DFT results

When orthorhombic Al2La2Y (space group Cmmm) is calculated with PET-MAD-S 1.6 (machine-learned potential) (remark: doubtful: it relaxed to a cell whose proportions differ from the given one's by over 8%), the minimum optical phonon frequency ω_min at the Γ point (imaginary modes negative) is 71.62 cm^-1. When orthorhombic dicalcium cuprate (space group Immm) (ε_[001] = +1.5%, uniaxial) is calculated with HSE06, the minimum optical phonon frequency ω_min at the Γ point (imaginary modes negative) is 159.2 cm^-1. We ran PBEsol on trigonal Bi2Hf3P2Zr (space group P3m1) and found that its minimum optical phonon frequency ω_min at the Γ point (imaginary modes negative) is 70.14 cm^-1. We ran r²SCAN+D3(BJ) on zinc blende boron nitride (ε_[001] = +2%, uniaxial) and found that its minimum optical phonon frequency ω_min at the Γ point (imaginary modes negative) is 1024 cm^-1, its ε_∞ (isotropic average) is 4.463, its isotropically averaged refractive index n(λ → ∞) is 2.113 and its optical anisotropy Δn (n_e − n_o) is 0.025. In the lab, unstrained BN (F-43m) shows an electronic permittivity of 4.46. In the lab, unstrained BN (hexagonal layered (hBN), P63/mmc) shows a size of the birefringence of 0.9 (single crystal, at 250 nm, optically negative, imaging spectroscopic ellipsometry). In the lab, unstrained BN (zincblende, F-43m) shows a refractive index of 2.117 (nominally at 540-590 nm). When In2Se5S (space group P1) (+2% uniaxial strain along [001], other dimensions held) is calculated with rVV10, the minimum optical phonon frequency ω_min at the Γ point (imaginary modes negative) is 34.32 cm^-1. We ran PBEsol on Pt5InP (space group P4/mmm) and found that its minimum optical phonon frequency ω_min at the Γ point (imaginary modes negative) is 59.75 cm^-1. When trigonal Co2CuTi3 (space group P-3m1) is calculated with EAM (force field), the minimum optical phonon frequency ω_min at the Γ point (imaginary modes negative) is 113.8 cm^-1. When tetragonal Mg2Pd3Sc (space group P4/mmm) (ε_[110] = +1.5%, uniaxial) is calculated with PET-OMAD-S (machine-learned potential), the minimum optical phonon frequency ω_min at the Γ point (imaginary modes negative) is 86.68 cm^-1. We ran PBEsol on hexagonal AlIn2P3 (space group P63mc) and found that its minimum optical phonon frequency ω_min at the Γ point (imaginary modes negative) is 35.84 cm^-1, its lattice thermal conductivity (κ_xx + κ_yy + κ_zz)/3 at 300 K is 29.73 W/(m K), its lattice thermal conductivity perpendicular to the c axis at 300 K is 33.54 W/(m K), its c-axis lattice thermal conductivity at 300 K is 22.10 W/(m K) and its average lattice thermal conductivity of the isotopically pure crystal at 300 K is 29.83 W/(m K). When trigonal FrLi3S2 (space group P-3m1) is calculated with BLYP+D4+SOC, the minimum optical phonon frequency ω_min at the Γ point (imaginary modes negative) is 38.14 cm^-1. When orthorhombic BaPdSnZn2 (space group Imm2) (external pressure of 2 GPa) is calculated with r²SCAN, the minimum optical phonon frequency ω_min at the Γ point (imaginary modes negative) is -40.15 cm^-1. We ran r²SCAN on cubic BNbO4 (space group F-43m) (ε_biax = +2% in the (001) plane) and found that its minimum optical phonon frequency ω_min at the Γ point (imaginary modes negative) is 52.05 cm^-1, its ε_∞ (isotropic average) is 2.703, its isotropically averaged refractive index n(λ → ∞) is 1.644 and its optical anisotropy Δn (n_e − n_o) is -0.034.